Simulation summary

Within DFT-HSE06, BeAg2PbTe3Se (space group P1, No. 1) (remark: doubtful) is found to have a computed band gap of 0.50 eV. TiZr3Ga2 (space group Fmm2, No. 42) was studied in HSE12, where its computed band gap equals 0.00 eV. Within DFT-HSE06, Li4RaB2N4 (space group C2/c, No. 15) is found to have a computed band gap of 3.72 eV. InTi2RuO5 (space group P-1, No. 2) was studied in r2SCAN+U, where its computed band gap equals 0.00 eV. Within DFT-HSE06, C2H6K3O8P (space group P-1) is found to have a computed band gap of 6.66 eV. Within HISS, TiSiC2 (space group R3m, No. 160) (ε_biax = +1% in the (0001) plane) is found to have a computed band gap of 2.11 eV. Within rVV10, a two-dimensional structure of BaV2F12 (space group P1, No. 1) (layer count 2) is found to have a computed band gap of 2.93 eV. Ca3RuC4 (space group C2/m, No. 12) was studied in DFT-HSE06, where its computed band gap equals 0.00 eV. Cu2HgSiSe4 (space group Pmn21) was studied in DFT-HSE06, where its computed band gap equals 1.05 eV. Within DFT-r2SCAN, Ca3Zn4Ga2 (space group C2/m, No. 12) is found to have a computed band gap of 0.00 eV. BaSrBr4 (space group P2_1/m, No. 11) was studied in DFT-r2SCAN, where its computed band gap equals 4.94 eV. AgCuHgGeS4 (space group I-4) was studied in DFT-HSE06, where its computed band gap equals 1.04 eV. Within DFT-HSE06, SrTmSi4N7 (space group P6_3mc, No. 186) (remark: 4f levels left out) is found to have a computed band gap of 4.30 eV. Within DFT-r2SCAN, Zn2Al (space group I4/mmm) is found to have a computed band gap of 0.00 eV. NaCu3ZrTe4 (space group P-43m) was studied in DFT-HSE06, where its computed band gap equals 2.35 eV. Within DFT-HSE06, HgCd3STe3 (space group Amm2) is found to have a computed band gap of 0.54 eV. Within HSE06+D3, CsRbLiGaAs2 (space group Cmce) is found to have a computed band gap of 1.53 eV. Within DFT-r2SCAN, Li2CaNiH8 (space group P-3m1, No. 164) is found to have a computed band gap of 0.13 eV. RbLiCN2 (space group P2/c) was studied in DFT-HSE06, where its computed band gap equals 4.57 eV. Within DFT-r2SCAN, Ca2MgPd3Ge4 (space group P-4m2, No. 115) is found to have a computed band gap of 0.00 eV. ZnCN2 (zinc cyanamide) (space group I-4m2, No. 119) was studied in r2SCAN+rVV10, where its computed band gap equals 3.18 eV. Measurements on ZnCN2 (I-42d) find a band gap of 4.32 eV (indirect gap). Within DFT-r2SCAN, YPt7 (space group Fm-3m) is found to have a computed band gap of 0.00 eV. BaTi2O5 (barium dititanate) (space group Pnma, No. 62) was studied in DFT-PBEsol, where its computed band gap equals 2.79 eV. In the lab, BaTi2O5 (C2) shows an optical gap of 3.4 eV (roughly, at an unstated temperature, from the optical absorption edge, on a single crystal). CsRb2AsF6 (space group R3, No. 146) was studied in DFT-HSE06, where its computed band gap equals 6.10 eV.